crystal, space group, theory, result, experimental value
hexagonal VNi7, #187, DFT-r2SCAN, distance to the convex hull 69 meV per atom; E_coh 4.70 eV per atom; total DOS at the Fermi energy 1.31 per eV per atom; unrenormalized Sommerfeld coefficient γ0 24.72 mJ/(mol K²); theoretical density 8.99 g/cm3, -
orthorhombic CsRb2AgF5, #71, DFT-r2SCAN, distance to the convex hull 31 meV per atom; E_coh 3.45 eV per atom; total DOS at the Fermi energy 0.64 per eV per atom; unrenormalized Sommerfeld coefficient γ0 13.50 mJ/(mol K²); theoretical density 4.55 g/cm3, -
monoclinic ZrTi5C6, #12, PBEsol+DMFT at 600 K with a fixed double counting, "magnetic-ion character at the poorer band edge in DMFT, set to 0 if gapless or if a wide band determines the gap 0.00 %; electronic heat capacity coefficient by DMFT 5 mJ/(mol K²)", -
rock-salt NbC, Fm-3m, PBEsol+DMFT, γel 1.850 mJ/(mol K²), "Sommerfeld coefficient 3 mJ/(mol K²) (from the normal state's heat capacity, on a pressed powder)"